First-principles data

## C16H18Br2N2Zn (P21/m)
r2SCAN+rVV10 results
C 2p orbital occupancy per atom: 2.8
occupied C 2p band centre relative to the VBM: -4.70 eV
Br 4p orbital occupancy per atom: 5.7
occupied Br 4p band centre relative to the VBM: -1.05 eV

## pyrochlore-type In2O7Pd2, T = 300 K
r²SCAN results
lattice component of thermal conductivity (κl): 12 W/(m·K)
κ_lat without phonon-isotope scattering: 12 W/(m·K)
lattice thermal conductivity at a grain size of 100 nm: 5.3 W/(m·K)
phonon thermal diffusivity: 4.4 mm²/s
constant-volume heat capacity: 2.75 MJ/(m³ K)
anharmonic phonon line width in % of frequency (heat-capacity-weighted average): 1.6

## B-Nb2O5 (C2/c), interstitial H
HSE results
remark: further charges may be stable
zero-phonon line (ZPL) for hole capture at q = 0: 3.56 eV
Franck-Condon shift dFC for capture of a hole by a center of charge 0: 0.75 eV
luminescence peak if a centre of charge 0 captures a hole radiatively: 2.81 eV
spectral width of the emission at T = 300 K (h⁺ capture, initial q = 0): 0.66 eV

## α-quartz-type AsBO4
r²SCAN results
electron effective mass in the ab plane: 0.67 m_0
electron effective mass along c: 0.60 m_0

## monoclinic Mo2O8Zr (C2/c, monoclinic), holes
HSE06 with spin–orbit coupling results
S (600 K, doping 1e+18 cm⁻³): 797 μV/K
S (600 K, doping 1e+19 cm⁻³): 599 μV/K
S (600 K, doping 1e+20 cm⁻³): 401 μV/K
S (600 K, doping 1e+21 cm⁻³): 209 μV/K

## orthorhombic Ag5ScZn2 (Amm2, orthorhombic)
r²SCAN results
formation energy per atom: 0.0 eV atom⁻¹

## orthorhombic Fe6NbV5 (Cmmm, orthorhombic)
r²SCAN results
mean Nb Bader volume: 14.4 Å^3
mean V Bader volume: 10.8 Å^3
mean Fe Bader volume: 14.7 Å^3

## trigonal LaSb2Sr2 (P-3m1, trigonal)
r2SCAN+rVV10 results
elastic modulus c11: 59.6 GPa
elastic modulus c12: 25.7 GPa
elastic modulus c13: 32.4 GPa
elastic modulus c33: 40.4 GPa
elastic modulus c44: 30.0 GPa
elastic modulus c14: -1.4 GPa

## spinel Co2O4Zn
HSE results
ion-clamped dielectric constant: 5.26
refractive index n: 2.29
Δn: 0.000
below-gap reflectance: 0.154
αe: 9.20 Å³ per formula unit

## monoclinic Ca2CuGe (P21/m, monoclinic)
r²SCAN results
elastic modulus c11: 65.0 GPa
elastic modulus c12: 23.9 GPa
elastic modulus c13: 24.0 GPa
elastic modulus c22: 115 GPa
elastic modulus c23: 24.7 GPa
elastic modulus c33: 63.7 GPa

## rhombohedral GeP3Te4Y8 (R-3m, rhombohedral)
r2SCAN+rVV10 results
bare intraband plasma frequency ħω_p: 3.65 eV
minimum unscreened plasma energy over polarizations: 2.67 eV
ħω of the lowest plasmon: 1.24 eV
energy width of the transparent range above the plasmon: 0.08 eV
solar absorptance of an opaque sample: 63 %
visible light transmittance of a 10 nm film: 52 %

## tetragonal Ir4MgSnZn2 (P4/mmm, tetragonal)
r²SCAN results
plasma frequency ωp: 6.44 eV
rms electron group velocity at EF: 9.99 ×10⁵ m/s
bulk resistivity × electron mean free path: 12.0 ×10⁻¹⁶ Ω m²
lowest Drude plasma frequency: 6.15 eV
ħω_p (max): 6.58 eV
ρλ product along the best axis: 11.4 ×10⁻¹⁶ Ω m²

## In3GaN4 (Cm)
an estimate of the branch point (r2SCAN) results
charge neutrality level above the VBM: 1.35 eV

## orthorhombic Ba2O5W (Pnma, orthorhombic)
HSE results
theoretical largest spacing between adjacent energy levels near the Fermi level: 4.353 eV
theoretical electronic gap between occupied and empty levels: 4.353 eV
measured: band gap = 3.9 eV (powder, UV-vis diffuse reflectance)

## C4H8N3O4P (P1), at 3 GPa
r2SCAN+D3(BJ) results
remark: doubtful
me*: 2.13 m_0

## monoclinic PSe3Y (P21/c, monoclinic)
r2SCAN+rVV10 results
formation energy per atom: -1.1 eV atom⁻¹

## hexagonal O9Sc2Se3 (P63/m, hexagonal), V_{O}, site multiplicity 12, Wyckoff letter i, coordinates 0.17, 0.75, 0.58
r2SCAN with HSE06 band edges results
remark: further charges may be stable
emission bandwidth at 300 K for electron capture by a center of charge +1: 0.70 eV

## monoclinic Li3MnO8P2 (C2/c, monoclinic)
HSE results
theoretical band gap Eg: 3.6 eV

## tetragonal GeNiPt2 (I4/mcm, tetragonal)
r²SCAN results
electronic DOS at the Fermi energy: 0.20 per eV per atom

## orthorhombic Al9Ca3Mg2 (Immm, orthorhombic)
r²SCAN results
reflectance at 450 nm: 69 %
reflectance at 550 nm: 66 %
reflectance at 633 nm: 62 %
reflectance at 650 nm: 62 %

## Cu2BeSiTe4 (I-42m)
r2SCAN+rVV10 results
bulk modulus K: 62 GPa

## trigonal AlAs3Bi3In5 (P3m1, trigonal), constrained to the In5AlAs3Sb3 lattice
PET-MAD-S 1.6 (machine-learned potential) results
lowest optical phonon frequency at Γ (imaginary shown as negative): 20.53 cm-1

## monoclinic C5H5CuIN3O2 (P21/c, monoclinic)
r2SCAN+rVV10 results
average Bader charge of Cu: 0.44 e
average Bader charge of C: 0.41 e
average Bader charge of O: -0.53 e
average Bader charge of N: -0.77 e
average Bader charge of H: 0.27 e
average Bader charge of I: -0.43 e

## tetragonal LiMg2Zr2 (I4/mmm, tetragonal)
HSE12 results
remark: doubtful: it relaxed to a cell whose proportions differ from the given one's by over 8%
lowest optical phonon frequency at Γ (imaginary shown as negative): 96.08 cm-1